DFT results

1. Mn$_2$PrSi$_2$ [I4/mmm]: DFT-r2SCAN field gradient Vzz (Mn) -0.06 ×10²¹ V/m², field gradient's asymmetry (Mn) 0.00, quadrupole coupling size (Mn) 0.491 MHz, highest NQR line (Mn) 0.147 MHz, field gradient Vzz (Si) 2.85 ×10²¹ V/m², field gradient's asymmetry (Si) 0.00
2. Sn$_2$FeF$_6$ [P$\bar{1}$]: r2SCAN+U+rVV10 field gradient Vzz (Fe) 12.3 ×10²¹ V/m², field gradient's asymmetry (Fe) 0.76, field gradient Vzz (Sn) -13.3 ×10²¹ V/m², field gradient's asymmetry (Sn) 0.07
3. ZnCu$_2$SbS$_4$ [I$\bar{4}$2m]: DFT-r2SCAN field gradient Vzz (Cu) -1.41 ×10²¹ V/m², field gradient's asymmetry (Cu) 0.00, quadrupole coupling size (Cu) 7.49 MHz, highest NQR line (Cu) 3.74 MHz, field gradient Vzz (Zn) -0.97 ×10²¹ V/m², field gradient's asymmetry (Zn) 0.00
4. AlLaO$_3$ [Imma]: DFT-r2SCAN field gradient Vzz (La) -2.76 ×10²¹ V/m², field gradient's asymmetry (La) 0.69, quadrupole coupling size (La) 13.8 MHz, highest NQR line (La) 2.80 MHz, field gradient Vzz (Al) 0.039 ×10²¹ V/m², field gradient's asymmetry (Al) 0.85 [measured: AlLaO3 (R-3c): quadrupole coupling 7.1 MHz (for La, give or take 0.4, for ¹³⁹La, by nuclear magnetic resonance, on a powder)]
5. NaSiP [Cmcm]: DFT-r2SCAN field gradient Vzz (Na) 0.53 ×10²¹ V/m², field gradient's asymmetry (Na) 0.47, quadrupole coupling size (Na) 1.34 MHz, highest NQR line (Na) 0.691 MHz, field gradient Vzz (Si) -1.22 ×10²¹ V/m², field gradient's asymmetry (Si) 0.01
6. CoCu7 [Fm-3m]: DFT-r2SCAN field gradient Vzz (Co) 0.21 ×10²¹ V/m², field gradient's asymmetry (Co) 0.00, quadrupole coupling size (Co) 2.09 MHz, highest NQR line (Co) 0.448 MHz
7. C$_{14}$H$_{10}$CoN$_8$O$_2$ [C2/m]: r2SCAN+rVV10 field gradient Vzz (Co) -12.0 ×10²¹ V/m², field gradient's asymmetry (Co) 0.59, quadrupole coupling size (Co) 121 MHz, highest NQR line (Co) 25.1 MHz, field gradient Vzz (O) 26.0 ×10²¹ V/m², field gradient's asymmetry (O) 0.24
8. Cu$_2$Pd$_5$Ti [I4/mmm]: DFT-r2SCAN field gradient Vzz (Ti) -0.78 ×10²¹ V/m², field gradient's asymmetry (Ti) 0.00, quadrupole coupling size (Ti) 4.64 MHz, highest NQR line (Ti) 0.994 MHz, field gradient Vzz (Cu) 0.19 ×10²¹ V/m², field gradient's asymmetry (Cu) 0.00
9. Sr$_3$GeCl$_2$ [Immm]: r2SCAN+rVV10 field gradient Vzz (Ge) -3.72 ×10²¹ V/m², field gradient's asymmetry (Ge) 0.49, quadrupole coupling size (Ge) 17.6 MHz, highest NQR line (Ge) 2.88 MHz, field gradient Vzz (Cl) 1.22 ×10²¹ V/m², field gradient's asymmetry (Cl) 0.41
10. Cr$_2$ScB$_6$ [P6/mmm]: DFT-r2SCAN field gradient Vzz (Sc) 0.13 ×10²¹ V/m², field gradient's asymmetry (Sc) 0.00, quadrupole coupling size (Sc) 0.696 MHz, highest NQR line (Sc) 0.149 MHz, field gradient Vzz (Cr) 1.99 ×10²¹ V/m², field gradient's asymmetry (Cr) 0.00
11. CaSi$_{23}$ [Pm$\bar{3}$n]: DFT-r2SCAN field gradient Vzz (Ca) 0.00 ×10²¹ V/m²
12. LiI·H2O [Pmma]: r2SCAN+rVV10 field gradient Vzz (Li) -0.22 ×10²¹ V/m², field gradient's asymmetry (Li) 0.02, quadrupole coupling size (Li) 0.216 MHz, highest NQR line (Li) 0.108 MHz, field gradient Vzz (O) -14.0 ×10²¹ V/m², field gradient's asymmetry (O) 0.76